Computed values

Calculations on yttrium tin antimonide (Y$_8$Sn$_5$Sb) (I$\bar{4}$) with r2SCAN yield an E_above_hull of 21 meV per atom, a cohesive energy of 4.64 eV per atom, a density of states at the Fermi energy of 0.66 per eV per atom, a band-structure Sommerfeld coefficient γ$_{band}$ of 21.8 mJ/(mol K²), a ρ of 5.92 g/cm3 and a formation energy with SOC of -0.937 eV per atom. With r2SCAN, we obtain for strontium gold germanide (Sr$_3$Au$_3$Ge$_2$) (Cmcm) an E_above_hull of 44 meV per atom, a cohesive energy of 3.65 eV per atom, a density of states at the Fermi energy of 0.27 per eV per atom, a band-structure Sommerfeld coefficient γ$_{band}$ of 5.12 mJ/(mol K²), a ρ of 7.62 g/cm3 and a formation energy with SOC of -0.735 eV per atom. Calculations on Li$_5$Si$_2$As$_4$ (C2/m) with r2SCAN yield an E_above_hull of 47 meV per atom, a cohesive energy of 3.15 eV per atom, a density of states at the Fermi energy of 0.07 per eV per atom, a band-structure Sommerfeld coefficient γ$_{band}$ of 1.8 mJ/(mol K²) and a ρ of 3.17 g/cm3. Calculations on the Ti-V-Co compound TiVCo$_2$ (P4/mmm) with r2SCAN yield an E_above_hull of 10 meV per atom, a cohesive energy of 4.97 eV per atom, a density of states at the Fermi energy of 0.54 per eV per atom, a band-structure Sommerfeld coefficient γ$_{band}$ of 5.08 mJ/(mol K²) and a ρ of 7.09 g/cm3. Calculations on the Ag-Zn-In compound Ag$_5$ZnIn (P4/mmm) with r2SCAN yield an E_above_hull of 87 meV per atom, a cohesive energy of 2.56 eV per atom, a density of states at the Fermi energy of 0.33 per eV per atom, a band-structure Sommerfeld coefficient γ$_{band}$ of 5.39 mJ/(mol K²) and a ρ of 9.26 g/cm3. With r2SCAN, we obtain for neodymium iridium germanide (NdIrGe) (Pnma) (remark: 4f levels left out) an E_above_hull of 11 meV per atom, a density of states at the Fermi energy of 0.56 per eV per atom, a band-structure Sommerfeld coefficient γ$_{band}$ of 3.96 mJ/(mol K²), a ρ of 11.29 g/cm3 and a formation energy with SOC of -0.904 eV per atom. Calculations on the Y-Nb-Fe compound YNbFe$_2$ (P4/mmm) with r2SCAN yield an E_above_hull of 199 meV per atom, a cohesive energy of 4.79 eV per atom, a density of states at the Fermi energy of 0.82 per eV per atom, a band-structure Sommerfeld coefficient γ$_{band}$ of 7.76 mJ/(mol K²) and a ρ of 6.79 g/cm3. With r2SCAN, we obtain for the Zr-Zn compound Zr$_3$Zn$_2$ (P4$_2$/mnm) an E_above_hull of 31 meV per atom, a cohesive energy of 4.23 eV per atom, a density of states at the Fermi energy of 0.99 per eV per atom, a band-structure Sommerfeld coefficient γ$_{band}$ of 11.65 mJ/(mol K²) and a ρ of 6.85 g/cm3. As measured, it has a density of 6.62 g/cm³ (single crystal, X-ray density). With r2SCAN, we obtain for the Mn-Ni-Cu-Al compound MnNiCuAl (F$\bar{4}$3m) an E_above_hull of 32 meV per atom, a cohesive energy of 4.19 eV per atom, a density of states at the Fermi energy of 0.43 per eV per atom, a band-structure Sommerfeld coefficient γ$_{band}$ of 4.04 mJ/(mol K²) and a ρ of 6.84 g/cm3. Calculations on BaNi3Ga2 (P6/mmm) with r2SCAN yield an E_above_hull of 72 meV per atom, a cohesive energy of 3.90 eV per atom, a density of states at the Fermi energy of 0.34 per eV per atom, a band-structure Sommerfeld coefficient γ$_{band}$ of 4.86 mJ/(mol K²) and a ρ of 7.58 g/cm3. Calculations on the Zr-Cu-Zn compound ZrCuZn$_2$ (F$\bar{4}$3m) with r2SCAN yield an E_above_hull of 54 meV per atom, a cohesive energy of 3.37 eV per atom, a density of states at the Fermi energy of 0.32 per eV per atom, a band-structure Sommerfeld coefficient γ$_{band}$ of 3.04 mJ/(mol K²) and a ρ of 7.80 g/cm3. Calculations on Pt (I4/mmm) with r2SCAN yield an E_above_hull of 79 meV per atom, a cohesive energy of 5.60 eV per atom, a density of states at the Fermi energy of 0.98 per eV per atom, a band-structure Sommerfeld coefficient γ$_{band}$ of 2.32 mJ/(mol K²), a ρ of 19.9 g/cm3 and a formation energy with SOC of 0.092 eV per atom. When Pt (Fm-3m) is measured, the cohesive energy is 5.87 eV per atom (with the zero-point energy taken out) and the Sommerfeld coefficient is 6.724 mJ/(mol K²). When Pt (cubic, Fm-3m) is measured, the density is 21450 kg/m³ (293 K). With r2SCAN, we obtain for the Mg-Zr-Pt compound Mg$_3$ZrPt$_2$ (Pmc2$_1$) an E_above_hull of 37 meV per atom, a cohesive energy of 4.48 eV per atom, a density of states at the Fermi energy of 0.50 per eV per atom, a band-structure Sommerfeld coefficient γ$_{band}$ of 7.08 mJ/(mol K²), a ρ of 8.22 g/cm3 and a formation energy with SOC of -0.763 eV per atom. With r2SCAN, we obtain for Mg15Zn (P-6m2) an E_above_hull of 19 meV per atom, a cohesive energy of 1.69 eV per atom, a density of states at the Fermi energy of 0.34 per eV per atom, a band-structure Sommerfeld coefficient γ$_{band}$ of 12.6 mJ/(mol K²) and a ρ of 2.04 g/cm3. With r2SCAN, we obtain for NbCuGe (Pnma) an E_above_hull of 15 meV per atom, a cohesive energy of 5.06 eV per atom, a density of states at the Fermi energy of 0.10 per eV per atom, a band-structure Sommerfeld coefficient γ$_{band}$ of 0.66 mJ/(mol K²) and a ρ of 8.61 g/cm3. With r2SCAN, we obtain for Cu2Au8Zn3 (Cmmm) an E_above_hull of 81 meV per atom, a cohesive energy of 3.11 eV per atom, a density of states at the Fermi energy of 0.25 per eV per atom, a band-structure Sommerfeld coefficient γ$_{band}$ of 7.7 mJ/(mol K²), a ρ of 14.02 g/cm3 and a formation energy with SOC of -0.064 eV per atom.